With r²SCAN, we obtain for Pb2MnO3 (Immm) (remark: not the ground state; without LO-TO splitting) a highest-frequency Γ mode without LO–TO splitting of 539 cm^-1. Calculations on rhombohedral Pd3Sn4 (R-3m) with SevenNet-0 (machine-learned potential) (remark: without LO-TO splitting) yield a highest-frequency Γ mode without LO–TO splitting of 150 cm^-1. With r²SCAN, we obtain for Ag2CuSbTe4 (I-42m) (+1% uniaxial strain along [100]) (remark: without LO-TO splitting) a highest-frequency Γ mode without LO–TO splitting of 169 cm^-1. Calculations on R-phase BiFeO3 ((0001) in-plane biaxial strain of -3%, no out-of-plane cell relaxation) with PBEsol0 (remark: without LO-TO splitting) yield a highest-frequency Γ mode without LO–TO splitting of 749 cm^-1. When unstrained BiFeO3 (R3c) is measured, the highest zone-centre phonon is 598.84 cm⁻¹ (E mode, highest Raman-active mode). Calculations on monoclinic ScNbO4 (C2/m) (+1.6% biaxial strain parallel to (001)) with GGA-PBEsol (remark: without LO-TO splitting) yield a highest-frequency Γ mode without LO–TO splitting of 844 cm^-1. Calculations on rhombohedral W7Ni6 (R-3m) with PET-OMat-S (machine-learned potential) (remark: without LO-TO splitting) yield a highest-frequency Γ mode without LO–TO splitting of 385 cm^-1. With r²SCAN, we obtain for monoclinic ordered LiTlS0.5Te1.5 (C2) (-1% biaxial strain parallel to (001)) (remark: without LO-TO splitting) a highest-frequency Γ mode without LO–TO splitting of 380 cm^-1. Calculations on tetragonal Co3Ni4 (I4/mmm) with r²SCAN (remark: without LO-TO splitting) yield a highest-frequency Γ mode without LO–TO splitting of 292 cm^-1. Calculations on rhombohedral CSbO3 (R-3m) (in the CBiO3 lattice) with r²SCAN+D3(BJ) (remark: without LO-TO splitting) yield a highest-frequency Γ mode without LO–TO splitting of 1480 cm^-1. Calculations on orthorhombic V3O4F2 (Pmn21) with PBEsol+U (remark: without LO-TO splitting) yield a highest-frequency Γ mode without LO–TO splitting of 688 cm^-1. With r²SCAN, we obtain for orthorhombic TaNb2Au6Al3 (Cmmm) (remark: without LO-TO splitting) a highest-frequency Γ mode without LO–TO splitting of 272 cm^-1. Calculations on Zr3TiO8 (Ia-3) with HSE (remark: without LO-TO splitting) yield a highest-frequency Γ mode without LO–TO splitting of 771 cm^-1. Calculations on ScTiAg4Al2 (P4/mmm) with GGA-PBEsol (remark: without LO-TO splitting) yield a highest-frequency Γ mode without LO–TO splitting of 268 cm^-1. Calculations on trigonal ordered Cs0.5Li2.5Bi (P3m1) with PET-MAD-S 1.6 (machine-learned potential) (remark: without LO-TO splitting) yield a highest-frequency Γ mode without LO–TO splitting of 421 cm^-1. With GGA-PBEsol, we obtain for hexagonal LaPtSb (P63/mmc) (remark: without LO-TO splitting) a highest-frequency Γ mode without LO–TO splitting of 189 cm^-1. Calculations on orthorhombic Al2SnO4 (Ama2) with r²SCAN (remark: without LO-TO splitting) yield a highest-frequency Γ mode without LO–TO splitting of 934 cm^-1. With GGA-PBEsol, we obtain for orthorhombic OsSb4 (C2221) (remark: without LO-TO splitting) a highest-frequency Γ mode without LO–TO splitting of 214 cm^-1. With r²SCAN, we obtain for In3Ga2P4Sb (Cm) (remark: without LO-TO splitting) a highest-frequency Γ mode without LO–TO splitting of 356 cm^-1. Calculations on monoclinic ordered In2SSe1.5Te0.5 (Pm) with PET-MAD-S 1.6+D3(BJ) (machine-learned potential) (remark: without LO-TO splitting) yield a highest-frequency Γ mode without LO–TO splitting of 303 cm^-1. Calculations on tetragonal CaFeF4 (I4/mcm) with r²SCAN+U (remark: has imaginary modes; without LO-TO splitting) yield a highest-frequency Γ mode without LO–TO splitting of 467 cm^-1. Calculations on tetragonal CaNiZnAl2 (I4mm) (in the SrNiZnAl2 lattice) with HSE (remark: without LO-TO splitting) yield a highest-frequency Γ mode without LO–TO splitting of 286 cm^-1. Calculations on trigonal Cs2LiGaF6 (P-3m1) with r²SCAN (remark: without LO-TO splitting) yield a highest-frequency Γ mode without LO–TO splitting of 570 cm^-1. With PET-OMat-S (machine-learned potential), we obtain for orthorhombic ZrCoSi3 (Cmmm) (remark: without LO-TO splitting) a highest-frequency Γ mode without LO–TO splitting of 502 cm^-1. With HSE, we obtain for tetragonal HfZrZnIn (I4/mmm) (pressure: 5 GPa) (remark: without LO-TO splitting) a highest-frequency Γ mode without LO–TO splitting of 221 cm^-1. With PET-OMAD-S (machine-learned potential), we obtain for trigonal Au2In2Sn (P3m1) (remark: without LO-TO splitting) a highest-frequency Γ mode without LO–TO splitting of 138 cm^-1. Calculations on Ca7NiIr2O12 (R32) with r²SCAN+U (remark: without LO-TO splitting) yield a highest-frequency Γ mode without LO–TO splitting of 667 cm^-1. Calculations on trigonal NiNF (P-3m1) with r²SCAN+rVV10 (remark: without LO-TO splitting) yield a highest-frequency Γ mode without LO–TO splitting of 1474 cm^-1. Calculations on AgMgAsO4 (I-4) with r²SCAN (remark: without LO-TO splitting) yield a highest-frequency Γ mode without LO–TO splitting of 849 cm^-1. Calculations on Zr2VW3 (P4/mmm) with MACE-MPA-0 (machine-learned potential) (remark: without LO-TO splitting) yield a highest-frequency Γ mode without LO–TO splitting of 211 cm^-1. With r²SCAN+D3(BJ), we obtain for trigonal HfW2O8 (P-3m1) (remark: without LO-TO splitting) a highest-frequency Γ mode without LO–TO splitting of 1060 cm^-1. With SG4, we obtain for tetragonal KN3 (I4/mcm) (remark: without LO-TO splitting) a highest-frequency Γ mode without LO–TO splitting of 2180 cm^-1. Measurements on it find a highest zone-centre phonon of 2002 cm⁻¹ (infrared). Calculations on orthorhombic AuAl (Pnma) with vdW-DF-C09 (remark: doubtful: it relaxed to a cell whose proportions differ from the given one's by over 8%; without LO-TO splitting) yield a highest-frequency Γ mode without LO–TO splitting of 350 cm^-1.